Computed values

| crystal | symmetry | functional | result | measured |
|---|---|---|---|---|
| BaCrO4 | Cmcm | HSE06 hybrid DFT | formation enthalpy -2.25 eV atom⁻¹ | BaCrO4 (Pnma): formation enthalpy = -1446 kJ/mol |
| FeAs2 (101) [Pnnm] covered by WN (10-10) [P-6m2] | - | r²SCAN+rVV10 | shortest interatomic distance across the interface 1.92 angstrom; interface dipole 0.65 eV | - |
| Rb3U2NpO9 | P-3m1 | r²SCAN+U | distance to the convex hull 24 meV/atom; crystal density 7.60 g/cc | - |
| K2NaTlCl6 | P21/c, monoclinic | r²SCAN+rVV10 | distance to the convex hull 0.0 meV/atom; E_coh 3.09 eV atom⁻¹; crystal density 3.20 g/cc; DFT+SOC formation energy -1.757 eV atom⁻¹ | - |
| Ba2In2Bi5 | P4/mmm | r²SCAN+rVV10 | incompressibility 42 GPa | - |
| TiPt2Zn2 | C2/m, monoclinic | r2SCAN meta-GGA | unscreened free-electron (Drude) plasma energy 4.00 eV; minimum unscreened plasma energy over polarizations 2.92 eV; lowest plasmon frequency 12.37 eV; αs (opaque sample) 43 %; visible light transmittance of a 10 nm film 19 %; hyperbolic window width 0.00 eV | - |
| Nd7O5(SeO3)4Cl3 | P-1, triclinic | r2SCAN meta-GGA | V/N 16.7 Å³ per atom | - |
| EuCuO2 | R-3m, rhombohedral | HSE06 hybrid DFT | calculated direct gap Eg^dir 2.19 eV | - |